Zr$_{5}$Au$_{3}$ [P4/mmm] by DFT-r2SCAN → magnetic moment 0.00 μB/atom
CaHf$_{2}$P$_{3}$ [P-3m1] by DFT-r2SCAN → magnetic moment 0.00 μB/atom
VMn$_{2}$Co [P4/mmm] by DFT-r2SCAN → magnetic moment 1.23 μB/atom
EuAgBi [P6$_{3}$/mmc] by r²SCAN+rVV10 → magnetic moment 2.33 μB/atom
Li$_{2}$TeS$_{3}$ [P2$_{1}$/c] by DFT-r2SCAN → magnetic moment 0.00 μB/atom
Heusler Cu2HfAl [Fm-3m] by DFT-r2SCAN → magnetic moment 0.00 μB/atom
Pd$_{3}$InSi$_{4}$ [P-62m] by DFT-r2SCAN → magnetic moment 0.00 μB/atom
LiCaSb [Pnma] by r²SCAN+rVV10 → magnetic moment 0.00 μB/atom
MnGe [C2/m] by DFT-r2SCAN → magnetic moment 0.00 μB/atom [experiment: MnGe (cubic B20 (FeSi type), P213): saturation moment per atom = 1 μB (ceramic, high-field magnetisation)]
CaGaIrO6 [P-31c] by DFT-r2SCAN → magnetic moment 0.00 μB/atom
Rb$_{2}$Cu$_{3}$AcF$_{12}$ [R-3m] by DFT-r2SCAN → magnetic moment 0.22 μB/atom
TaWMo$_{4}$CoIr [Pmm2] by DFT-r2SCAN → magnetic moment 0.34 μB/atom